Computed values

PtGeSi (space group Imm2, no. 44) by vdW-DF-cx → lowest Γ-point phonon frequency excluding acoustic modes (imaginary reported as negative) -43.40 cm^-1
ThNBr (thorium nitride bromide) (space group P4/nmm, no. 129), biaxially strained by -1.5% in the (001) plane by DFT (r2SCAN) → lowest Γ-point phonon frequency excluding acoustic modes (imaginary reported as negative) 72.50 cm^-1
CaMgYWO6 (space group Cm, no. 8) by DFT-PBEsol → lowest Γ-point phonon frequency excluding acoustic modes (imaginary reported as negative) 114.7 cm^-1
Ta3S2 (space group I4/mmm, no. 139) by DFT (LDA) → lowest Γ-point phonon frequency excluding acoustic modes (imaginary reported as negative) 75.96 cm^-1
B2 AuMg (space group Pm-3m, no. 221), biaxially strained by +2.25% in the (001) plane by MACE-MPA-0 (machine-learned potential) → lowest Γ-point phonon frequency excluding acoustic modes (imaginary reported as negative) 173.3 cm^-1
WPt2S2Se4 (space group P3m1, no. 156) by r²SCAN+rVV10 → lowest Γ-point phonon frequency excluding acoustic modes (imaginary reported as negative) 21.60 cm^-1
rhombohedral tungsten disulfide by MACE-MPA-0+D3(BJ) (machine-learned potential) → lowest Γ-point phonon frequency excluding acoustic modes (imaginary reported as negative) 276.2 cm^-1
YNbO4 (yttrium niobate) (space group Cmmm, no. 65) by DFT-PBEsol → lowest Γ-point phonon frequency excluding acoustic modes (imaginary reported as negative) -179.7 cm^-1, mean electronic dielectric constant ε∞ 5.330, n∞ (orientational average) 2.309
YZrN2 (space group R-3m) by DFT-PBEsol → lowest Γ-point phonon frequency excluding acoustic modes (imaginary reported as negative) 161.8 cm^-1, phonon contribution to the basal-plane electrical resistivity at room temperature 12.60 μΩ cm, phonon contribution to the c-axis resistivity at room temperature 11.36 μΩ cm, electron-phonon interaction constant lambda 0.424, average distance an electron travels between collisions at room temperature 9.949 nm
hexagonal graphite (carbon), uniaxial [1-100] strain of +2% by GFN1-xTB (tight binding) → lowest Γ-point phonon frequency excluding acoustic modes (imaginary reported as negative) 22.74 cm^-1
BCl (space group P42/nmc), at 1 GPa by r²SCAN+D3(BJ) → lowest Γ-point phonon frequency excluding acoustic modes (imaginary reported as negative) 31.58 cm^-1
CaY2GaO (space group P4/mmm) by DFT-PBEsol → lowest Γ-point phonon frequency excluding acoustic modes (imaginary reported as negative) 104.9 cm^-1
KAlSi (space group P-6m2, no. 187) by PET-MAD-S 1.6 (machine-learned potential) → lowest Γ-point phonon frequency excluding acoustic modes (imaginary reported as negative) 116.5 cm^-1
ordered SbSeBr0.25Cl0.75 (space group P3m1, no. 156), uniaxial [1-100] strain of -1.2% by rVV10 → lowest Γ-point phonon frequency excluding acoustic modes (imaginary reported as negative) 53.26 cm^-1
alpha-zinc diphosphide (space group P4_32_12, no. 96), +4.5% [001]/[100] shear strain by DFT-PBEsol → lowest Γ-point phonon frequency excluding acoustic modes (imaginary reported as negative) 57.16 cm^-1, mean electronic dielectric constant ε∞ 10.38, n∞ (orientational average) 3.222 [experiment: unstrained ZnP2 (P41212): refractive index = 3.115 (single crystal, at 632.8 nm, along c, 293 K)]
ordered Ga0.2Al0.8P0.2Sb0.8 (space group R3m, no. 160) by DFT (r2SCAN) → lowest Γ-point phonon frequency excluding acoustic modes (imaginary reported as negative) 39.21 cm^-1
Mg5NiO6 (space group C2/m, no. 12) by rigid-ion Morse (force field) → lowest Γ-point phonon frequency excluding acoustic modes (imaginary reported as negative) 201.6 cm^-1
Fe3PbGe2 (space group P-6m2, no. 187), cell parameters taken from Fe3Sn2Pb by hybrid DFT (HSE06) → lowest Γ-point phonon frequency excluding acoustic modes (imaginary reported as negative) 71.05 cm^-1
AgCuSb (space group F-43m, no. 216) by DFT (LDA) → lowest Γ-point phonon frequency excluding acoustic modes (imaginary reported as negative) 118.3 cm^-1
ordered Ga0.5Al0.5As0.5Sb0.5 (space group Pmc2_1, no. 26), biaxially strained by +0.5% in the (100) plane by DFT (r2SCAN) → lowest Γ-point phonon frequency excluding acoustic modes (imaginary reported as negative) 54.53 cm^-1
ordered In0.6Al0.4P0.4As0.6 (space group Imm2, no. 44), +3% [100]/[001] shear strain by DFT (r2SCAN) → lowest Γ-point phonon frequency excluding acoustic modes (imaginary reported as negative) 48.23 cm^-1
Be5Cu (space group F-43m, no. 216) by DFT-PBEsol → lowest Γ-point phonon frequency excluding acoustic modes (imaginary reported as negative) 251.4 cm^-1, electron-phonon interaction constant lambda 0.331, average distance an electron travels between collisions at room temperature 16.57 nm
ordered Hf1.5Ti0.5CN (space group Cmmm, no. 65) by DFT-PBEsol → lowest Γ-point phonon frequency excluding acoustic modes (imaginary reported as negative) 97.79 cm^-1, electron-phonon interaction constant lambda 0.482, average distance an electron travels between collisions at room temperature 7.693 nm
ordered AlP0.8Sb0.2 (space group I-4m2, no. 119) by N12 → lowest Γ-point phonon frequency excluding acoustic modes (imaginary reported as negative) 73.68 cm^-1
BaMg3S4 (space group P6_3/mmc, no. 194) by DFT (r2SCAN) → lowest Γ-point phonon frequency excluding acoustic modes (imaginary reported as negative) 39.70 cm^-1, mean electronic dielectric constant ε∞ 5.144, n∞ (orientational average) 2.268, double refraction (ne − no) 0.080
Ga3N2As (space group P3m1), +2% biaxial strain in the (10-10) plane by DFT-PBEsol → lowest Γ-point phonon frequency excluding acoustic modes (imaginary reported as negative) 31.27 cm^-1
VMnAl (space group I4mm, no. 107) by DFT-PBEsol → lowest Γ-point phonon frequency excluding acoustic modes (imaginary reported as negative) 211.6 cm^-1
Nb2MnPd9 (space group P4/mmm) by DFT-PBEsol → lowest Γ-point phonon frequency excluding acoustic modes (imaginary reported as negative) 79.63 cm^-1
Sc2Ru2Al (space group Immm), on the lattice of Sc2Co2Al by DFT (r2SCAN) → lowest Γ-point phonon frequency excluding acoustic modes (imaginary reported as negative) 105.8 cm^-1
ordered InAs0.75P0.25 (space group Cm, no. 8) by DFT-PBEsol → lowest Γ-point phonon frequency excluding acoustic modes (imaginary reported as negative) 39.47 cm^-1
AgIrS2 (space group R-3m, no. 166) by DFT-PBEsol → lowest Γ-point phonon frequency excluding acoustic modes (imaginary reported as negative) 67.50 cm^-1
heazlewoodite (nickel subsulfide) by MACE-MPA-0 (machine-learned potential) → lowest Γ-point phonon frequency excluding acoustic modes (imaginary reported as negative) 147.1 cm^-1